At the r²SCAN level, the (10-17) surface of Sr2AuO2Cl [R-3m] shows an E_surf of 0.6 J/m².
At the r²SCAN+U level, monoclinic Ba2MnNbO6 (barium manganese niobium oxide) [C2/c, monoclinic] shows a shear modulus G of 85.0 GPa, an elastic modulus (E) of 213 GPa, a Poisson ratio of 0.25, a density ρ of 6.40 g/cm³, a bulk modulus (K) of 142 GPa and a universal elastic anisotropy index of 0.21.
According to r²SCAN, monoclinic intermetallic ZrCu3Zn9 [C2/m, monoclinic] has a shear modulus G of 61.8 GPa, an elastic modulus (E) of 158 GPa, a Poisson ratio of 0.28, a density ρ of 8.00 g/cm³, a bulk modulus (K) of 120 GPa and a universal elastic anisotropy index of 0.26.
According to r²SCAN+rVV10, Ge32Te33Se35 glass (remark: a learned potential made the glass; this method failed its lab check; its conductivities tend to be low) has an Allen-Feldman thermal conductivity at 100 K of 0.122 W m⁻¹ K⁻¹, an Allen-Feldman thermal conductivity at 150 K of 0.128 W m⁻¹ K⁻¹, an Allen-Feldman thermal conductivity at 200 K of 0.130 W m⁻¹ K⁻¹, an Allen-Feldman thermal conductivity at 250 K of 0.132 W m⁻¹ K⁻¹, an Allen-Feldman thermal conductivity at 400 K of 0.133 W m⁻¹ K⁻¹ and an Allen-Feldman thermal conductivity at 500 K of 0.133 W m⁻¹ K⁻¹.
At the HSE level, La2FeGe4 [Amm2] shows a calculated band gap E_g of 0.0 eV.
According to r²SCAN+rVV10, hexagonal Cs2KP (cesium potassium phosphide) [P6_3/mmc, hexagonal] has a splitting of the top two valence bands of 0.00 eV.
According to r²SCAN+U, orthorhombic barium manganese tetrafluoride [Cmc2_1, orthorhombic] has a shear modulus G of 23.6 GPa, an elastic modulus (E) of 62.4 GPa, a Poisson ratio of 0.32, a density ρ of 4.66 g/cm³, a bulk modulus (K) of 53.5 GPa and a universal elastic anisotropy index of 1.0. When it is measured, the density is 4.59 g/cm³.
At the r²SCAN level, orthorhombic intermetallic WIr2Al8 [Immm, orthorhombic] shows a logarithmic derivative of the magnetic moment with respect to volume of 0.79 and a bulk modulus (K) of 163 GPa.
At the PET-OMat-S (machine-learned potential) level, CaBa4Se3S2 [Cm] shows a mean atomic volume of 34 Å³ per atom.
At the HSE06 + spin-orbit coupling level, electrons in dolomite-type SrSn(BO3)2 [R-3] shows a Seebeck coefficient at 600 K and a carrier concentration of 1e+18 cm⁻³ of -534 μV/K, a Seebeck coefficient at 600 K and a carrier concentration of 1e+19 cm⁻³ of -338 μV/K, a Seebeck coefficient at 600 K and a carrier concentration of 1e+20 cm⁻³ of -158 μV/K and a Seebeck coefficient at 600 K and a carrier concentration of 1e+21 cm⁻³ of -53 μV/K.
At the r²SCAN level, YLuHgO2 [I4mm] (on the lattice of YLuAgO2) (remark: without LO-TO splitting) shows a top zone-centre optical mode of 542 1/cm.
According to r²SCAN+rVV10, monoclinic bismuth orthoniobate [P2/c, monoclinic] has a density ρ of 7.75 g/cm³ and a cohesive energy per atom of 5.80 eV/atom. As measured, BiNbO4 (phase not stated) has a density of 7.297 g/cm³ (from XRD lattice parameters).
At the r²SCAN level, monoclinic lanthanum orthoniobate [P2/c, monoclinic] (calculated at 600 K) shows a size of cubic forces relative to harmonic forces in per cent for classical thermal motion of 20, a percentage contribution of four-phonon processes to the scattering of heat-carrying phonons of 10 and an off-diagonal contribution to lattice thermal conductivity in percent of 19.
According to r²SCAN, trigonal LaPdSbH [P3m1, trigonal] has a plasma energy ħω_p of 3.91 eV, a √⟨v_F²⟩ of 7.40 ×10⁵ m/s, a resistivity–mean free path product (ρλ) of 24.1 ×10⁻¹⁶ Ω m², a lowest plasma frequency ω_p of 3.07 eV, a largest principal plasma frequency of 5.19 eV and a best-axis ρλ of 13.8 ×10⁻¹⁶ Ω m².
At the r²SCAN+U level, AgCrF6 [P-1] shows an electron density-of-states effective mass of 7.4 m_e, a N_c at room temperature of 5e+20 per cm³, a ΔE to next CB (same spin) of 0.25 eV, an exchange splitting between the conduction band minima of the two spin channels of 1.80 eV, a m_h of 5.9 m_e and a hole DOS mass m_dh of 5.6 m_e.
At the optB88-vdW level, K2NiF4-type distrontium titanate shows a mean atomic volume of 14 Å³ per atom. As measured, Sr2TiO4 (I4/mmm) has a volume of 13.58 Å³/atom (diffraction).